Simulation summary

monoclinic HgPdSe₂ (space group C2/m); r²SCAN+rVV10; electron mass (along b): 0.19 m_e; electron mass (at 22° from [101]): 0.20 m_e; electron mass (at 7° from [10−1]): 3.8 m_e
rhombohedral Ba₂CaSbO₆ (space group R-3); r²SCAN; sizes of spin moments (with spin-orbit coupling, O): 0.16 μB; net spin moment (with spin-orbit coupling): 1.00 μB per formula unit
beta-Si₃N₄, vacancy–O complex (V_Si–Oᵢ); HSE (remark: v_Si–O_i(+2) can rearrange into a lower defect; v_Si–O_i can rearrange into a lower defect); transition level above valence band (+3/+2): 0.18 eV; transition level below conduction band (+3/+2): 5.59 eV
trigonal ordered Mg₀.₅Zn₀.₅Se₀.₅S₀.₅ (space group P3m1); HSE; volume: 23.0 Å³ per atom
tetragonal NiCuZn₅ (space group P4/mmm); r²SCAN; quadrupole coupling size (Cu): 6.01 MHz; highest NQR line (Cu): 3.01 MHz
Sr2Pd5P2 (space group P4/mmm); r²SCAN; nearest neighbours (P–P): 2.28 Å; nearest neighbours (Pd–P): 2.43 Å; nearest neighbours (Sr–Pd): 3.02 Å
cubic La₃GaO (space group Pm-3m); HSE; bulk modulus: 73 GPa
triclinic MgIn₂(BO₃)₂ (space group P-1), T = 600 K; r²SCAN; cubic forces at classical thermal displacements percent of harmonic: 20; four phonon percent of heat carrying phonons scattering: 16; tunnelling percent of conductivity: 20
CsDyCdTe3 (space group Cmcm); r²SCAN+rVV10 (remark: 4f levels left out); energy above hull: 0.0 meV/atom; density: 5.95 g/cm³; formation energy with spin-orbit coupling: -1.290 eV/atom [lab value: density = 5.956 g/cm³ (orthorhombic, calculated from X-ray cell)]
rhombohedral Ti₂VMo₂ (space group R-3m); r²SCAN; magnetisation: 0.094 T; spin polarisation at Fermi level: 0.0 %
orthorhombic C₆H₅N₃O₂ (space group P2₁2₁2₁); r²SCAN+rVV10; volume: 9.5 Å³ per atom [lab value: volume = 10.03 Å³/atom (296 K, diffraction)]
orthorhombic TiInBi (space group Fddd); r²SCAN; field gradient Vzz (Ti): -3.10 ×10²¹ V/m²; field gradient's asymmetry (Ti): 0.54; quadrupole coupling size (Ti): 18.5 MHz; highest NQR line (Ti): 3.85 MHz; field gradient Vzz (In): 28.7 ×10²¹ V/m²; field gradient's asymmetry (In): 0.89